crystal & space group & measured & theory & V$_{RPA}$ [Å^3/atom] \\
\hline
BaAu$_5$ & P6/mmm & volume 21.23 Å³/atom (diffraction) & the RPA on the volume (on r2SCAN's orbitals) & 21.79 \\